Simulation summary

Al₄PAsSb₂ in P3m1, (11-20)-oriented surface, 6.2 Å thin film / HSE06 / calculated band gap: 1.25 eV
arsenopyrite-type RuSbTe in P2₁/c / DD-RSH-CAM+SOC / calculated band gap: 1.36 eV [experiment: band gap 0.5 eV]
In3Pt2 in C2/m / r²SCAN / calculated band gap: 0.00 eV
Zr2NbSi2 in P4/mbm / PBEsol / calculated band gap: 0.00 eV
manganese palladium oxide MnPdO₆ in P1 / HSE06 / calculated band gap: 1.95 eV
Ba3Sb2O8 in R-3m / HSE06 / calculated band gap: 4.67 eV
Nb-Ru-Mo compound Nb₄Ru₂Mo₃ in P-3m1 / mBEEF / calculated band gap: 0.00 eV
TiVO3 in R3c / HSE06 (remark: not the ground state) / calculated band gap: 1.18 eV
rubidium yttrium sulfide RbYS₂ in P6₃/mmc, +1.5% (10-10) biaxial strain / PBEsol / calculated band gap: 2.17 eV [experiment: RbYS2 (R-3m): band gap 4.04 eV (doped, band edge in photoluminescence excitation)]
Na2PbNiF8 in Cmmm / HSE06 / calculated band gap: 2.73 eV
PbBi₇O₈Cl₈ in Pm, nonmagnetic calculation / HSE06+D3 / calculated band gap: 1.64 eV
inverse perovskite La₃InN, +1.5% (001) biaxial strain / r²SCAN / calculated band gap: 0.00 eV